Values from experiment

H16C4S4I5N8Cl (P21/c, Z = 2, 130 K, diffraction) by measurement -> cell volume 1230 Å³
WC (P-6m2, Z = 1, diffraction) by measurement -> cell volume 21 Å³
CuFe2S3 (Pnma, Z = 4, single crystal, 293 K, single-crystal X-ray diffraction) by measurement -> cell volume 448 Å³
NaCl (Fm-3m, 8 atoms per cell, 298 K, diffraction) by measurement -> cell volume 179 Å³
K4BaV2S8 (Ibam, Z = 4, 153 K, diffraction) by measurement -> cell volume 1630 Å³
CuCrS2 (rhombohedral, R-3m, hexagonal axes, Z = 3) by measurement -> cell volume 196 Å³
S8O (Pca21, Z = 4, diffraction) by measurement -> cell volume 852 Å³
BaCuN (C2/c, Z = 12, diffraction) by measurement -> cell volume 744 Å³
SrSO4 (Pnma, Z = 4, diffraction) by measurement -> cell volume 307 Å³
C7H5Cl2NO (Cc, Z = 4, 213 K, diffraction) by measurement -> cell volume 804 Å³
AlCo (β, Pm-3m, Z = 1) by measurement -> cell volume 23 Å³
Ni3Mn (Pm-3m, 4 atoms per cell, 295 K) by measurement -> cell volume 46 Å³
Ta3AlC2 (P63/mmc, Z = 2, 293 K, diffraction) by measurement -> cell volume 160 Å³
H12PtC4N2Cl4 (Cmce, Z = 4, 173 K, diffraction) by measurement -> cell volume 1070 Å³
Ba3PrInS6 (K4CdCl6 type, R-3c, hexagonal axes, Z = 6) by measurement -> cell volume 1780 Å³
La2Co7 (α, Ce2Ni7 type, P63/mmc, 36 atoms per cell) by measurement -> cell volume 552 Å³
Sr(H2O)6Cl2 (P321, 21 atoms per cell) by measurement -> cell volume 222 Å³
CuBi2O4 (P4/ncc, Z = 4, 2 K, diffraction) by measurement -> cell volume 419 Å³
BP (F-43m, 8 atoms per cell, single crystal, (111) face) by measurement -> cell volume 93 Å³
FeSb2 (Pnnm, 6 atoms per cell, powder X-ray diffraction) by measurement -> cell volume 122 Å³
Sn4Pd (Ccce, Z = 4, diffraction) by measurement -> cell volume 471 Å³
LaSi2 (ThSi2 type, I41/amd, Z = 4) by measurement -> cell volume 250 Å³
Rb2PbCl6 (Fm-3m, 36 atoms per cell, diffraction) by measurement -> cell volume 1070 Å³
C7H6Br2 (P-1, 30 atoms per cell, 100 K, diffraction) by measurement -> cell volume 368 Å³